First-principles data

AuCu3-type ScGa3 by PBEsol → lowest ω_opt(Γ) (< 0 if imaginary) 133.3 cm-1, average linear thermal expansion coefficient at 300 K 17.78 10⁻⁶/K, macroscopic Grüneisen parameter at 300 K 1.850, CP(T = 300 K) 98.76 J/(mol K), standard entropy at 298.15 K 140.04 J/(mol K)
cubic antiperovskite Ca3NBi by PBEsol → lowest ω_opt(Γ) (< 0 if imaginary) 101.1 cm-1, average linear thermal expansion coefficient at 300 K 13.14 10⁻⁶/K, macroscopic Grüneisen parameter at 300 K 1.400, CP(T = 300 K) 116.00 J/(mol K), standard entropy at 298.15 K 158.95 J/(mol K)
hexagonal close-packed Lu by PET-OMAD-S (machine-learned potential) → lowest ω_opt(Γ) (< 0 if imaginary) 65.85 cm-1, average linear thermal expansion coefficient at 300 K 9.969 10⁻⁶/K, basal-plane linear expansion coefficient α⊥ at 300 K 8.382 10⁻⁶/K, αc at 300 K 13.14 10⁻⁶/K, macroscopic Grüneisen parameter at 300 K 0.942, CP(T = 300 K) 24.80 J/(mol K); vs expt.: linear thermal expansion coefficient 9.9 10⁻⁶/K (polycrystal, 295 K, CRC Handbook value), linear thermal expansion coefficient 4.8 10⁻⁶/K (in the basal plane, 295 K, CRC Handbook rare-earth table), linear thermal expansion coefficient 20 10⁻⁶/K (along c, 295 K, CRC Handbook rare-earth table), Grüneisen parameter 1.15 (hcp), heat capacity 26.86 J/(mol K) (298.15 K)
L12 NbZn3 (Pm-3m, no. 221) by PET-OMAD-S (machine-learned potential) → lowest ω_opt(Γ) (< 0 if imaginary) 134.5 cm-1, average linear thermal expansion coefficient at 300 K 14.00 10⁻⁶/K, macroscopic Grüneisen parameter at 300 K 2.087, CP(T = 300 K) 97.08 J/(mol K), standard entropy at 298.15 K 133.64 J/(mol K)
trigonal CaGaGeH (P3m1, no. 156) by PET-OMAD-S (machine-learned potential) → lowest ω_opt(Γ) (< 0 if imaginary) 143.4 cm-1, average linear thermal expansion coefficient at 300 K 24.12 10⁻⁶/K, basal-plane linear expansion coefficient α⊥ at 300 K 5.586 10⁻⁶/K, αc at 300 K 61.19 10⁻⁶/K, macroscopic Grüneisen parameter at 300 K 1.873, CP(T = 300 K) 81.28 J/(mol K)
MoPt2-type VPt2 (Immm, no. 71) by PET-OMAD-S (machine-learned potential) → lowest ω_opt(Γ) (< 0 if imaginary) 108.2 cm-1, average linear thermal expansion coefficient at 300 K 8.222 10⁻⁶/K, macroscopic Grüneisen parameter at 300 K 2.324, CP(T = 300 K) 72.12 J/(mol K), standard entropy at 298.15 K 101.64 J/(mol K)
Ga3AlAs4 (R3m) by PBEsol → lowest ω_opt(Γ) (< 0 if imaginary) 49.78 cm-1, average linear thermal expansion coefficient at 300 K 5.775 10⁻⁶/K, basal-plane linear expansion coefficient α⊥ at 300 K 5.836 10⁻⁶/K, αc at 300 K 5.652 10⁻⁶/K, macroscopic Grüneisen parameter at 300 K 0.725, CP(T = 300 K) 184.40 J/(mol K)
cubic LiZnP (F-43m, no. 216) by PET-OMAD-S (machine-learned potential) → lowest ω_opt(Γ) (< 0 if imaginary) 236.8 cm-1, average linear thermal expansion coefficient at 300 K 16.77 10⁻⁶/K, macroscopic Grüneisen parameter at 300 K 1.452, CP(T = 300 K) 66.45 J/(mol K), standard entropy at 298.15 K 73.74 J/(mol K)